Calculated properties

compound & space group & system & method & result & measured \\
\hline
alpha-tantalum & - & under 4.5 GPa pressure & revPBE & N(E) within ~0.2 eV of E_F 1.272 states/eV per atom; avg. Fermi velocity v_F 6.262 10⁵ m/s; Drude plasma energy ħω_p averaged over directions 9.251 eV; direction-averaged resistivity scaling figure of merit (ρ_0λ) 4.067 10⁻¹⁶ Ω m² & Ta (Im-3m) at ambient pressure: plasma energy = 7.2 eV (295 K, Drude fit) \\
HgLi2O2 & No. 139 & - & PBE & magnetic moment 0.0 μ_B/atom & - \\
IrO2 (iridium oxide) & No. 136 & under 3 GPa pressure & PET-MAD-S 1.6 (machine-learned potential) & volume per atom 11 A^3/atom & IrO2 (P42/mnm) at ambient pressure: volume = 10.68 Å³/atom (diffraction) \\
Tl2PbSe2O8 & No. 166 & - & r2SCAN & volume per atom 16 A^3/atom & - \\
NaSbSe2 & R-3m & - & r²SCAN+rVV10 & volume per atom 25 A^3/atom & - \\
wurtzite AlN & P63mc & -1.5% uniaxial strain along [1-100] & PBEsol & average lateral strain 0.390 % & - \\
K2SnF6 (potassium hexafluorostannate) & No. 163 & - & PBE0 & calculated band gap 8.6 eV & - \\
LaSrTe2 & No. 166 & - & PBE & ρ 5.62 g/cm³; cohesive energy E_c 4.30 eV atom⁻¹; D(E_F) 0.55 per eV per atom & - \\
RuNaCs2Cl6 & No. 164 & - & r2SCAN & ρ 3.37 g/cm³; decomposition energy ΔE_d (compound minus competing phases) 0 meV/atom; cohesive energy E_c 3.35 eV atom⁻¹ & - \\
Lu2Au2Al & Immm & - & r2SCAN & ρ 12.05 g/cm³; cohesive energy E_c 4.56 eV atom⁻¹; D(E_F) 0.742 per eV per atom & - \\
CsCl-type RuTi & - & - & SevenNet-0 (machine-learned potential) & K_0 212 GPa & - \\
HfNb3B8 & P6/mmm & - & RPBE & N(E) within ~0.4 eV of E_F 0.289 states/eV per atom & - \\
PbSr2B6S12 & No. 9 & - & r2SCAN & ρ 2.97 g/cm³; decomposition energy ΔE_d (compound minus competing phases) 19 meV/atom; cohesive energy E_c 4.67 eV atom⁻¹ & - \\
half-Heusler PdMgSb & - & (331) slab & r2SCAN & γ_surf 1.0 J m-2 & - \\
Al4Ru3Co & No. 229 & - & PBEsol & longitudinal sound speed in the polycrystalline material 6.896 km s⁻¹; transverse acoustic velocity v_T in polycrystalline form 3.848 km s⁻¹; θ_D from the mean sound velocity 545.6 K & - \\
HfCdCs2S4 & No. 70 & - & PBE & ΔH_f -1.3 eV atom⁻¹ & - \\
IrAs3 & Im-3 & - & PBE & ρ 8.76 g/cm³; decomposition energy ΔE_d (compound minus competing phases) -68 meV/atom; cohesive energy E_c 4.48 eV atom⁻¹; D(E_F) 0.00 per eV per atom & density = 9.12 g/cm³ (skutterudite) \\
tetragonal thallium monoselenide & No. 140 & temperature: 300, carriers: electrons, doping: 19 & AMSET in r²SCAN with spin-orbit coupling & Seebeck coefficient calculated with AMSET at 300 K and an electron concentration of 10¹⁹ cm⁻³ -224 μV K⁻¹ & - \\
Mg3Tl2Te4 & No. 6 & - & r²SCAN+rVV10 & calculated lowest direct bandgap 1.64 eV & - \\
barium–sulfur defect pair in the Al6Ga30N36 lattice & - & - & HSE06 with charge correction, and PBE+U band edges corrected to HSE06 & E_t − E_v 1.245 eV; PL energy 1.75 eV & - \\
Ti2TaHfN4 & No. 119 & - & PBE & volume per atom 10 A^3/atom & - \\
Ge3Br2Cl4 & No. 2 & - & r²SCAN+rVV10 & ρ 3.43 g/cm³; decomposition energy ΔE_d (compound minus competing phases) 40 meV/atom; cohesive energy E_c 3.06 eV atom⁻¹ & - \\
AlReNb2 & No. 225 & wavelength: 633, thickness: 10 & PBEsol, for the best-conducting or the mean polarisation & lowest plasmon energy (best-conducting or mean polarization) 19.83 eV & - \\
zinc aluminate spinel & - & - & revPBE+D3(BJ) & volume per atom 9 A^3/atom & volume = 9.44 Å³/atom (diffraction) \\